First-principles data

Ag(BF4)F (P4/n)
functional: r2SCAN
volume: 13 Å³ per atom
experiment: volume = 12.86 Å³/atom (diffraction)

orthorhombic Zr3GaP (Cmcm)
functional: r2SCAN
unscreened plasma energy of free electrons: 2.90 eV
least unscreened plasma energy over polarisations: 2.02 eV
lowest plasmon: 17.26 eV
sunlight absorbed by an opaque piece: 47 %
daylight through a 10 nm film: 30 %
width of hyperbolic range: 0.00 eV

half-Heusler GdNiBi
functional: r2SCAN
net moment: 0.0 μB per atom

Au2ZrTe3 (C2/m)
functional: r2SCAN+rVV10
volume: 27 Å³ per atom